DFT results

According to HSE06, W5Ag in Cmmm ((001) in-plane biaxial strain of +1%) (remark: without LO-TO splitting) has a highest Γ-point phonon frequency of 209 cm⁻¹.

At the r2SCAN+rVV10 level, Cs3BS3 in P21/c (remark: without LO-TO splitting) shows a highest Γ-point phonon frequency of 809 cm⁻¹.

According to r2SCAN, Ru7IrO16 in Immm (remark: without LO-TO splitting) has a highest Γ-point phonon frequency of 710 cm⁻¹.

According to r2SCAN+U, MnV3O9 in C2/c (remark: without LO-TO splitting) has a highest Γ-point phonon frequency of 996 cm⁻¹.

At the PBEsol level, Al6PAs2Sb3 in P3m1 ((0001) in-plane biaxial strain of +1.5%) (remark: without LO-TO splitting) shows a highest Γ-point phonon frequency of 413 cm⁻¹.

As measured, BaO (Fm-3m) has a highest zone-centre phonon of 146 cm⁻¹ (infrared TO mode). According to PBEsol, rock-salt barium oxide in Fm-3m (remark: doubtful: two programs disagree under PBEsol; without LO-TO splitting) has a highest Γ-point phonon frequency of 78 cm⁻¹.

At the r2SCAN+U level, BaNd2FeS5 in I4/mcm (remark: has imaginary modes; without LO-TO splitting) shows a highest Γ-point phonon frequency of 376 cm⁻¹.

According to PET-OMat-S (machine-learned potential), In3GaBSb5 in R3m (remark: without LO-TO splitting) has a highest Γ-point phonon frequency of 511 cm⁻¹.

At the r2SCAN+D3(BJ) level, C2H6Hg2O6S2 in C2/c (at p = 6 GPa) (remark: without LO-TO splitting) shows a highest Γ-point phonon frequency of 3212 cm⁻¹.

At the r2SCAN level, SrScAlTeSe3 in Aem2 (remark: without LO-TO splitting) shows a highest Γ-point phonon frequency of 391 cm⁻¹.

At the r2SCAN+U level, Ba2Ni(PO4)2 in P21/c (remark: without LO-TO splitting) shows a highest Γ-point phonon frequency of 1166 cm⁻¹.

At the r2SCAN+D3(BJ)-ATM level, RbCa2TaO5 in Immm (remark: without LO-TO splitting) shows a highest Γ-point phonon frequency of 742 cm⁻¹.

At the r2SCAN level, Ba7Ti(BO3)6 in R-3 (remark: without LO-TO splitting) shows a highest Γ-point phonon frequency of 1317 cm⁻¹.

According to PET-OMAD-S (machine-learned potential), Pt2AuZn3 in P4/mmm (remark: without LO-TO splitting) has a highest Γ-point phonon frequency of 210 cm⁻¹.

At the HSE06 level, BeZnS2 in Pmc21 (remark: without LO-TO splitting) shows a highest Γ-point phonon frequency of 586 cm⁻¹.

In experiments on PbTe (rocksalt, Fm-3m), the highest zone-centre phonon is 25.81 cm⁻¹ (single crystal, 100 K, inelastic neutron scattering). According to r2SCAN+rVV10, PbTe in P63/mmc (remark: has imaginary modes; without LO-TO splitting) has a highest Γ-point phonon frequency of 119 cm⁻¹.

At the r2SCAN+rVV10 level, C3H5AgOS2 in P21/c (remark: without LO-TO splitting) shows a highest Γ-point phonon frequency of 3148 cm⁻¹.

At the PBEsol level, Ti2Nb3Ru5 in P4/mmm (remark: without LO-TO splitting) shows a highest Γ-point phonon frequency of 292 cm⁻¹.

According to PBEsol, Ga3AlP4 in P-4m2 (remark: without LO-TO splitting) has a highest Γ-point phonon frequency of 451 cm⁻¹.

At the r2SCAN level, Pb2SeTe in R-3m (remark: without LO-TO splitting) shows a highest Γ-point phonon frequency of 124 cm⁻¹.

At the MACE-MPA-0 (machine-learned potential) level, Au5Si3 in P4/mmm (remark: without LO-TO splitting) shows a highest Γ-point phonon frequency of 223 cm⁻¹.

At the r2SCAN+U level, Sr2MnZrO6 in Fm-3m (remark: has imaginary modes; without LO-TO splitting) shows a highest Γ-point phonon frequency of 829 cm⁻¹.

According to SOGGA, MgAuIn in F-43m (remark: without LO-TO splitting) has a highest Γ-point phonon frequency of 214 cm⁻¹.

At the HSE06+D3(BJ) level, NiTe in R-3m (remark: without LO-TO splitting) shows a highest Γ-point phonon frequency of 256 cm⁻¹.

At the r2SCAN level, Co2FeSn3 in Cmmm (remark: not the ground state; doubtful: it relaxed to a cell whose proportions differ from the given one's by over 8%; without LO-TO splitting) shows a highest Γ-point phonon frequency of 263 cm⁻¹.

According to r2SCAN, WAlO4 in Cmmm ((010) in-plane biaxial strain of +3.6%) (remark: without LO-TO splitting) has a highest Γ-point phonon frequency of 821 cm⁻¹.

At the r2SCAN level, SrCa3S4 in Cmmm (remark: without LO-TO splitting) shows a highest Γ-point phonon frequency of 275 cm⁻¹.

According to r2SCAN+D3(BJ), HfTiTe4 in P2/m (at 6 GPa) (remark: without LO-TO splitting) has a highest Γ-point phonon frequency of 279 cm⁻¹.

According to PBEsol, RhCo4 in R-3m (remark: without LO-TO splitting) has a highest Γ-point phonon frequency of 283 cm⁻¹.

According to PBEsol, ZnSnSe3 in R-3 (remark: without LO-TO splitting) has a highest Γ-point phonon frequency of 242 cm⁻¹.

According to r2SCAN, HfNb5Pd2 in Immm ((100) in-plane biaxial strain of +1%) (remark: without LO-TO splitting) has a highest Γ-point phonon frequency of 218 cm⁻¹.

According to r2SCAN, Ba2GaSbO6 in Fm-3m (remark: without LO-TO splitting) has a highest Γ-point phonon frequency of 720 cm⁻¹.